According to DFT-r2SCAN, ZrV2Mo3 [Cmmm] has a volume per atom of 15.7 A^3/atom. According to DFT-r2SCAN, Y4Ag3Zn [P4/mmm] has a volume per atom of 23.5 A^3/atom. According to DFT-r2SCAN, MnCo3 [Pm-3m] has a volume per atom of 11.7 A^3/atom. According to DFT-PBEsol, MnCu2Ag2ZnAl2 [P4/mmm] (SL with (m, n) = (2, 2)) has a volume per atom of 14.0 A^3/atom. According to DFT-r2SCAN, Ba3In2As3P [C2] (at 3 GPa) has a volume per atom of 30.0 A^3/atom. According to SevenNet-l3i5 (machine-learned potential), TiNb2Ru4Al [R-3m] (R-3m configuration, 100% heteroatomic pairs) has a volume per atom of 15.1 A^3/atom. At the r2SCAN+rVV10 level, Cr3Si-type triniobium aluminide shows a volume per atom of 17.3 A^3/atom. According to DFT-r2SCAN, FrBiO3 [R-3] has a volume per atom of 21.8 A^3/atom. According to DFT-r2SCAN, ScGe2TaO8 [I-4m2] has a volume per atom of 11.2 A^3/atom. According to SevenNet-l3i5+D3(BJ) (machine-learned potential), Eu2H3Br [P-3m1] has a volume per atom of 16.4 A^3/atom. According to DFT-r2SCAN, Al4N2PAs [Pmm2] has a volume per atom of 15.2 A^3/atom. According to r2SCAN+SOC, Cu3IrIn8 [Pm-3m] has a volume per atom of 21.0 A^3/atom. According to DFT-r2SCAN, Cs4Hg2PbSn [Amm2] has a volume per atom of 47.3 A^3/atom. According to DFT-r2SCAN, Sc5Zr [Amm2] has a volume per atom of 24.5 A^3/atom. According to MACE-MPA-0 (machine-learned potential), MnCo3Ga2 [P-3m1] has a volume per atom of 11.9 A^3/atom. At the HISS level, zinc metasilicate [R3c] shows a volume per atom of 8.2 A^3/atom. In experiments on ZnSiO3 (C2/c), the volume is 11.05 Å³/atom (diffraction).